{"formula": "orthorhombic La2Ir2Ag", "sg": "Immm", "xc": "DFT (r2SCAN)", "reflectance (450 nm) [%]": 46, "reflectance (550 nm) [%]": 47, "reflectance (633 nm) [%]": 50, "reflectance (650 nm) [%]": 52}
{"formula": "orthorhombic CaAg", "sg": "Cmcm", "xc": "DFT (r2SCAN)", "volume [Å³/atom]": 26.8, "measured": "volume 27.22 Å³/atom (diffraction)"}
{"formula": "(11-20) rhombohedral Hf2CSn surface", "sg": "R3m", "case": "t_film = 4.9 Å", "xc": "DFT (LDA)", "computed band gap [eV]": 0.00}
{"formula": "RhTe2 contact on GaN(000-1)", "xc": "DFT (r2SCAN)", "interface energy [J/m²]": 1.74}
{"formula": "TaCoGe", "sg": "F-43m", "xc": "DFT (r2SCAN)", "energy above hull [meV/atom]": 0.0, "cohesive energy [eV/atom]": 5.99, "density [g/cm³]": 11.43, "formation energy with spin-orbit coupling [eV/atom]": -0.471}
{"formula": "monoclinic NaCaSiO3(OH)", "sg": "P21", "case": "electron carriers", "xc": "HSE06 + spin-orbit coupling", "Seebeck coefficient at 300 K (doping 1e+18 per cm³) [μV/K]": -395, "Seebeck coefficient at 300 K (doping 1e+19 per cm³) [μV/K]": -205, "Seebeck coefficient at 300 K (doping 1e+20 per cm³) [μV/K]": -65}
{"formula": "rhombohedral GeBi2S4", "sg": "R-3m", "case": "2D slab, 1L", "xc": "r2SCAN+rVV10", "cleavage energy [J/m2]": 0.28}
{"formula": "NiPdZn4", "sg": "C2/m", "xc": "DFT (r2SCAN)", "quadrupole coupling size (Pd) [MHz]": 64.7, "highest NQR line (Pd) [MHz]": 17.8}
{"formula": "monoclinic PdNb2S4Se2", "sg": "C2/m", "case": "-1% strain applied along the [010] axis", "xc": "r2SCAN+D3(BJ)", "lowest optical phonon at the zone centre (negative if imaginary) [cm⁻¹]": 79.23}
{"formula": "tetragonal Sr3AlHO4", "sg": "I4/mcm", "xc": "DFT (r2SCAN)", "highest phonon frequency [cm-1]": 1063, "highest longitudinal phonon frequency at gamma [cm-1]": 1062, "mean phonon frequency [cm-1]": 368, "Debye temperature of the mean phonon frequency [K]": 705, "widest phonon gap [cm-1]": 143, "zero point energy [meV/atom]": 68.4}
{"formula": "PbHgZnTe3", "sg": "I4mm", "case": "at 3 GPa", "xc": "DFT (r2SCAN)", "change in volume [%]": -5.547}
{"formula": "GdVO4(100) (I41/amd)/RbNdO2(0001) (R-3m)", "xc": "r2SCAN+rVV10", "work of separation [J/m²]": 0.44, "shortest distance across [Å]": 2.94, "interface dipole [eV]": 2.71}
{"formula": "F-43m InP(110) on F-43m ZnTe(110)", "xc": "r2SCAN+rVV10", "work of separation [J/m²]": 1.25, "shortest distance across [Å]": 2.33, "interface dipole [eV]": -0.05}
{"formula": "tetragonal ordered Ta0.625Nb0.375C", "sg": "P4/mmm", "case": "V(C)^0 (site 4 of 4), 32-atom host supercell", "xc": "r2SCAN+SOC", "density of states within about 0.4 eV of the Fermi level [states/eV per atom]": 0.349}
{"formula": "Rb2NaAl6F21", "sg": "C2", "xc": "DFT (r2SCAN)", "hydrostatic bulk modulus [GPa]": 48.4}
{"formula": "C40 TaSi2", "sg": "P6422", "case": "temperature: 300 K", "xc": "DFT (r2SCAN)", "cubic forces at classical thermal displacements percent of harmonic": 13, "four phonon percent of heat carrying phonons scattering": 2, "tunnelling percent of conductivity": 1}